K2LiTlCl6 (space group Fm-3m) / HSE06 hybrid DFT / theoretical E_gap 2.96 eV
Na3AsS4 (sodium thioarsenate) (space group P-42_1c) / HSE06 hybrid DFT / theoretical E_gap 2.70 eV
MgZnO2 (space group R-3m), +3% biaxial strain in the (0001) plane / PW91 / theoretical Eg^dir 2.785 eV [experimental value: MgZnO2 (alloy, P63mc): band gap 4.5 eV (film)]
TaSiC2 (space group P3m1) / PET-MAD-S 1.6 (machine-learned potential) / lowest optical phonon frequency at Γ (imaginary shown as negative) 86.17 cm^-1